crystal & symmetry & method & result & lab value \\
\hline
La3ZnSi2 & Pnma & r2SCAN+rVV10, harmonic, at constant volume & harmonic heat capacity at 298 K by r2SCAN 142.8 J/(mol K) & - \\
Pd$_{12}$Cu$_{6}$Sn & R-3, no. 148 & r2SCAN & energy above hull 31 meV/atom; cohesive energy 4.15 eV/atom; states at Fermi level 0.54 per eV per atom; unenhanced Sommerfeld coefficient 24.1 mJ/(mol K²); density 10.95 g/cm³; formation energy with spin-orbit coupling -0.159 eV/atom & - \\
CuAl with Ni on 4 of 10 Cu sites & - & r2SCAN & volume change on forming from the elements -2.22 %; heat of formation -0.407 eV/atom; energy above competing phases 0.030 eV/atom & - \\
3R-copper(I) aluminate (CuAlO2) & - & harmonic phonons in HSE06 (as a correction to r2SCAN's) & vibrational entropy at 298 K by HSE06 64.4 J/(mol K); harmonic heat capacity at 298 K by HSE06 70.4 J/(mol K); ratio of the lowest phonon gap's upper edge to its lower (1 if there is no gap) by HSE06 1; highest phonon at Γ without the LO shift by HSE06 773 cm⁻¹; most imaginary phonon (negative, or 0 if there is none) by HSE06 0 cm⁻¹; lowest optical phonon at Γ (negative if imaginary) by HSE06 152 cm⁻¹ & standard entropy = 67 J/(mol K) (298 K), highest zone-centre phonon = 767.2 cm⁻¹ (rhombohedral delafossite, Raman spectroscopy) \\
CuTeSe$_{2}$ & Cm, no. 8 & r2SCAN+rVV10 & energy above hull 119 meV/atom; cohesive energy 3.00 eV/atom; states at Fermi level 0.23 per eV per atom; unenhanced Sommerfeld coefficient 2.16 mJ/(mol K²); density 6.07 g/cm³; formation energy with spin-orbit coupling 0.007 eV/atom & - \\
CoPt3 & Pm-3m & r2SCAN & volume at 300 K 14.63 Å³/atom; density at 300 K 18.27 g/cm³; static bulk modulus 242 GPa; bulk modulus at 0 K 239 GPa; bulk modulus at 300 K 232 GPa; heat capacity at constant pressure at 300 K 100.4 J/(mol K) & volume = 14.06 Å³/atom (diffraction) \\
LaYCo2 & Amm2 & PBEsol+DMFT & electronic heat capacity coefficient γ 8.864 mJ/(mol K²) & - \\
TiRuNiAl & P4mm, no. 99 & PBEsol & lowest optical phonon at the zone centre (negative if imaginary) 171.7 cm⁻¹; mean linear thermal expansion coefficient at 300 K 8.526 10⁻⁶/K; thermal expansion coefficient across the c axis at 300 K 6.567 10⁻⁶/K; thermal expansion coefficient along the c axis at 300 K 12.44 10⁻⁶/K; mean Grüneisen parameter at 300 K 1.765; heat capacity at constant pressure at 300 K 92.48 J/(mol K) & - \\